Simulation summary

Compound  Symmetry  Functional  Result  experiment
trigonal KNaSeF6  P312  HSE  theoretical least direct gap 5.83 eV  -
ceria (CeO2)  Fm-3m  GGA-PBE  theoretical least direct gap 1.97 eV  smallest direct gap = 3.27 eV (cubic fluorite, powder, UV-vis absorption)
BaCu2(BO3)2  I4/mcm  HSE  theoretical least direct gap 3.91 eV  -
Sr2MnAlAsO3  P4/nmm  r²SCAN  theoretical least direct gap 0.79 eV  -
monoclinic NbI4 (niobium iodide)  C2/m  HSE  theoretical least direct gap 0.99 eV  -
tetragonal Ag2WS4 (silver tungsten sulfide)  I-42m  HSEsol  theoretical least direct gap 2.46 eV; theoretical band gap with spin-orbit coupling 2.09 eV; density 5.04 g/cm³; energy above competing phases 126 meV/atom  -
monoclinic LiZnBO3  C2/c  HSE  theoretical least direct gap 5.93 eV; density 3.59 g/cm³; energy above competing phases -6 meV/atom  -
hexagonal KMgBr3 (potassium magnesium bromide)  P63/mmc  HSE  theoretical least direct gap 5.07 eV  -
monoclinic LiPb3BiO5 (lithium lead bismuth oxide)  Cm  HSE  theoretical least direct gap 3.14 eV; density 7.03 g/cm³; energy above competing phases 37 meV/atom  -
orthorhombic Sr2GeSe4  Ama2  HSE  theoretical least direct gap 2.75 eV  band gap = 2.0 eV (optical)
CuAl2PN4  P-42m  r2SCANh  theoretical least direct gap 2.99 eV; density 4.31 g/cm³  -
trigonal Ba2Sr2Ta2O9 (barium strontium tantalum oxide)  P321  HSE  theoretical least direct gap 5.37 eV; density 6.95 g/cm³; energy above competing phases 22 meV/atom  -
rhombohedral Mn2GeTe3  R-3m  HSE  theoretical least direct gap 1.19 eV  -
chalcopyrite ZnSnAs2  -  HSE  theoretical least direct gap 0.67 eV; theoretical band gap with spin-orbit coupling 0.56 eV; density 5.43 g/cm³; energy above competing phases -83 meV/atom  band gap = 0.7 eV (polycrystal, thermal gap from Arrhenius slope of high-temperature conductivity), band gap = 0.75 eV, density = 5.53 g/cm³ (298 K, pycnometry)
monoclinic RbLuHfO4 (rubidium lutetium hafnium oxide)  P21/c  HSEsol  theoretical least direct gap 5.91 eV; density 8.55 g/cm³  -
rhombohedral Hg3TeI4  R3m  GGA-PBE  theoretical least direct gap 1.64 eV  -
tetragonal TlAsO4  I-4  HSE  theoretical least direct gap 3.89 eV; density 4.84 g/cm³; energy above competing phases 55 meV/atom  -
rhombohedral SrSiF6  R-3m  PBE0  theoretical least direct gap 10.71 eV; density 4.00 g/cm³; energy above competing phases 9 meV/atom  -
P4S3Br2  R3m  r2SCAN+D4  theoretical least direct gap 2.44 eV  -
cubic Sc2Ge2O7  Fd-3m  HSE  theoretical least direct gap 5.71 eV  -
LiBO2  P3121  HSE  theoretical least direct gap 10.69 eV  LiBO2 (P21/c): optical gap = 7.56 eV (vacuum-UV transmission cutoff)
orthorhombic Ac2Ti3O9 (actinium titanium oxide)  Cmmm  r²SCAN  theoretical least direct gap 2.46 eV  -
cubic Cs2HgZnCl6 (cesium mercury zinc chloride)  Fm-3m  HSE  theoretical least direct gap 1.63 eV  -
NaFe2As2  I4/mmm  HSE  theoretical least direct gap 0.69 eV  -
tetragonal CsCrH3 (cesium chromium hydride)  I4/mcm  HSE  theoretical least direct gap 3.32 eV  -
rhombohedral Rb2Sn2O3 (rubidium tin oxide)  R-3m  HSE  theoretical least direct gap 1.65 eV  -
tetragonal NaMn2CoPH5  I4mm  r2SCAN+rVV10  theoretical least direct gap 0.68 eV  -
rhombohedral MoF3 (molybdenum fluoride)  R-3c  r²SCAN  theoretical least direct gap 2.65 eV  -
trigonal Sr3CaSb2O9  P-3m1  r2SCANh  theoretical least direct gap 3.44 eV; theoretical band gap with spin-orbit coupling 3.22 eV; density 5.59 g/cm³; energy above competing phases 42 meV/atom  -
orthorhombic PSBr3  Pnma  HSE  theoretical least direct gap 3.28 eV  -
monoclinic Na2TiSe3 (sodium titanium selenide)  C2/m  HSE  theoretical least direct gap 1.77 eV  -
orthorhombic K2Li2Be3F10 (potassium lithium beryllium fluoride)  Fdd2  r2SCAN+rVV10  theoretical least direct gap 8.22 eV  -